- K2PdS2 (space group Cmc21): HSE06 calculated smallest direct gap 2.745 eV, median energy of optical transitions 6.158 eV
- nitrogen dioxide (NO₂) (space group P1̄), under 2 GPa pressure: rVV10 calculated smallest direct gap 2.074 eV
- ordered Cs₀.₅Li₀.₅Cl (space group P4/nmm): r2SCAN calculated smallest direct gap 6.106 eV
- C40 chromium disilicide, -3% equibiaxial strain in (0001): HSE06 calculated smallest direct gap 1.742 eV, ΔE vs. the undeformed cell 34.32 meV per atom, mean in-plane normal stress in the tension-positive convention -17.02 GPa [experimental value: unstrained CrSi2 (P6222): smallest direct gap = 0.67 eV (optical absorption)]
- ordered Mg₀.₂Cd₀.₈O (space group I4̄): HSE06 calculated smallest direct gap 1.646 eV, reciprocal of the direction-averaged inverse hole effective mass 0.712 m0
- Ca₂AuO₂Br (space group R3̄m): HSE06 calculated smallest direct gap 4.128 eV
- Cd₇S₂Se₂Te₃ (space group R3m), at the lattice parameters of Hg₇S₂Se₂Te₃: r2SCAN calculated smallest direct gap 0.404 eV
- Ag₂CdGeS₄ (space group I4̄2m), (100)-oriented surface, 8.4 Å thin film: HSE06 calculated smallest direct gap 1.499 eV [experimental value: bulk Ag2CdGeS4 (Pna21): band gap = 2.32 eV (UV/vis/NIR diffuse reflectance)]
- MgSc₂HfN₄ (space group P2/m): HISS+SOC calculated smallest direct gap 1.243 eV
- CdTiTeO₆ (space group P312): DD-r2SCANH calculated smallest direct gap 5.070 eV
- Ba2YAuO6 (space group Fm-3m): LDA calculated smallest direct gap 1.712 eV
- Ge₂STeSe₂ (space group Cm): DD-RSH-CAM calculated smallest direct gap 2.108 eV
- Ga₂Al₅P₄As₃ (space group R3m), +0.5% equibiaxial strain in (101̄0): HSE06 calculated smallest direct gap 2.526 eV, ΔE vs. the undeformed cell 0.542 meV per atom, mean in-plane normal stress in the tension-positive convention 0.857 GPa
- AgCuZnSiSe₄ (space group I4̄): r2SCAN calculated smallest direct gap 0.715 eV
- Bi₅SbWO₁₂ (space group P1), +4.5% equibiaxial strain in (010): DD-PBE0 calculated smallest direct gap 3.799 eV
- IrN2 (space group P21/c), -0.75% uniaxial strain along [100]: HSE06 calculated smallest direct gap 1.851 eV, ΔE vs. the undeformed cell 1.304 meV per atom, uniaxial tensile stress (negative in compression) -6.214 GPa
- Hg₂Mg₄SeTe₅ (space group P3m1), under uniaxial strain of -1.6% in the [112̄0] direction: evGW@r2SCAN calculated smallest direct gap 0.812 eV
- SeO2 (space group Pmc21), +1% biaxial strain in the (010) plane: DSH calculated smallest direct gap 6.716 eV, median energy of optical transitions 10.27 eV
- 8H-zinc sulfide, -2.4% equibiaxial strain in (101̄0): HISS calculated smallest direct gap 4.000 eV, ΔE vs. the undeformed cell 10.61 meV per atom, mean in-plane normal stress in the tension-positive convention -3.662 GPa [experimental value: unstrained ZnS (8H, P63mc): band gap = 3.83 eV]
- ordered Si₀.₅Ge₀.₅ (space group P3̄m1): HSEsol calculated smallest direct gap 0.732 eV
- Hf₂ZrTi₂S₁₀ (space group C2/m): rev-vdW-DF2 calculated smallest direct gap 0.444 eV
- BaAuBiSe3 (space group P21/m), (010) surface, 6.4 Å film: PBEsol (remark: doubtful: the cells may differ in a second way, such as a distortion that only some of them made, so their differences needn't come from the stated change) calculated smallest direct gap 0.856 eV
- MgZnSnO₄ (space group Cm): r2SCAN0 calculated smallest direct gap 4.682 eV, median energy of optical transitions 12.45 eV
- sulfur (S) (space group C2/m), under 4 GPa pressure: GW (G0W0@HSE06) calculated smallest direct gap 1.829 eV
- MgAg₂GeS₄ (space group I4̄), at the lattice parameters of MgAg₂SnS₄: DD-RSH-CAM calculated smallest direct gap 2.738 eV
- In₃Al₂PSb₄ (space group R3m): PBE0 calculated smallest direct gap 0.963 eV
- orthorhombic bismuth sulfide, under uniaxial strain of -2.4% in the [001] direction: DD-RSH-CAM+SOC calculated smallest direct gap 1.375 eV [experimental value: Bi2S3 (Pnma): smallest direct gap = 1.7 eV (electrodeposited film)]
- Sr2ZrSnO6 (space group C2/m): DSH calculated smallest direct gap 7.248 eV
- Na5HF4 (space group C2/m): HSE06 calculated smallest direct gap 6.935 eV
- hexagonal lithium peroxide (space group P6₃/mmc), -0.8% equibiaxial strain in (101̄0): r2SCAN calculated smallest direct gap 2.807 eV [experimental value: unstrained LiO (P63/mmc): optical gap = 3.0 eV (powder, 295 K, UV/Vis diffuse reflectance)]
- Na₂ZnSnSe₄ (space group I4̄2m), under 4 GPa pressure: DD-RSH-CAM calculated smallest direct gap 2.883 eV
- MgBeGe₂As₄ (space group I4̄): LDA calculated smallest direct gap 0.660 eV